First-principles data

- rhombohedral O12 Te1 Tl6 (space group R-3, #148): DFT-r2SCAN net spin moment 0.00 μ_B/atom
- YMgSi (space group Pnma): DFT-r2SCAN modulus of elasticity in shear 53 GPa, elastic modulus 129 GPa
- PbBiO2Br (space group P4/mmm): r2SCAN+rVV10 modulus of elasticity in shear 30 GPa, elastic modulus 76 GPa
- hexagonal Hg1 Pb1 Se1 Te1 (space group P6<sub>3</sub>mc, #186), 2D slab, 1 monolayer: PBEsol+D3(BJ) cleaving energy 0.59 J/m²
- Cs3Cd2As2F13 (space group C2/m): DFT-r2SCAN cell volume per atom 17.6 A^3/atom
- K4VP2Br2 (space group P42/mmc): the learned potential PET-OMATPES, at its own relaxed structure and not DFT's MLFF-relaxed volume 32.65 A^3/atom, MLIP formation energy of the MLIP-relaxed structure -1.232 eV per atom, energy relative to competing phases after MLIP-only relaxation 45 meV atom⁻¹
- tetragonal As1 La1 Ni1 O1 (space group P4/nmm, #129): DFT-r2SCAN volumetric mass density 6.87 g/cm3, formation energy with respect to competing phases -70 meV atom⁻¹, E<sub>coh</sub> 5.62 eV per atom, density of states at the Fermi energy 0.37 per eV per atom
- monoclinic O10 Ta3 V1 (space group Pm, #6), (001) plane strained biaxially by +1.5%: DFT-r2SCAN direction-averaged hole mass m<sub>h</sub> (harmonic mean) 2.731 m_0, E<sub>strained</sub> − E<sub>unstrained</sub> 4.676 meV atom⁻¹, half-trace of the in-plane stress tensor (compression negative) 3.836 GPa
- triclinic Au1 F5 Zn1 (space group P-1, #2): DFT-r2SCAN volumetric mass density 6.08 g/cm3, formation energy with respect to competing phases 11 meV atom⁻¹, E<sub>coh</sub> 3.11 eV per atom
- triclinic F1 In1 N2 O6 (space group P-1, #2): DFT-HSE06 computed smallest direct gap 5.10 eV
- hexagonal NbB<sub>2</sub>: PET-MAD-S 1.6 (machine-learned potential) elastic stiffness coefficient c<sub>44</sub> 195.8 GPa, ν (Hill average) 0.180, longitudinal wave velocity of the polycrystalline aggregate 7.798 km s⁻¹, S-wave velocity of the polycrystalline material 4.873 km s⁻¹, Debye temperature from elastic constants 759.4 K; vs experiment: Debye temperature = 846 K (polycrystal, calorimetric, low-temperature specific heat)
- hexagonal Mo1 P1 (space group P-6m2, #187), P = 2 GPa: DFT-PBE cell volume per atom 14.4 A^3/atom; vs experiment: Mo1 P1 (P-6m2) at ambient pressure: volume = 14.35 Å³/atom (diffraction)
- rhombohedral Ba2 Cl1 Sb1 (space group R-3m, #166): DFT-r2SCAN mean refractive index change per unit pressure 69.48 10⁻³ per GPa, largest stress-optical coefficient 85.95 per TPa, largest longitudinal-mode acousto-optic figure of merit 378.4 10⁻¹⁵ s³/kg, max. Brillouin FOM (n⁷p²/ρv) 2386.6 10⁻⁹ m² s/kg
- tetragonal ordered LiSn<sub>0.5</sub>Ge<sub>0.5</sub> (space group I4/mmm, #139): DFT-r2SCAN bulk resistivity at room temperature 9.6 μΩ·cm
- SnCuO2 (space group P4mm), sheet, 4 layers: vdW-DF-cx (remark: doubtful) cleaving energy 0.58 J/m²
- CaAlSi (space group I41md): PBEsol with the coupling to phonons electronic specific heat coefficient γ 5.91 mJ/(mol K²)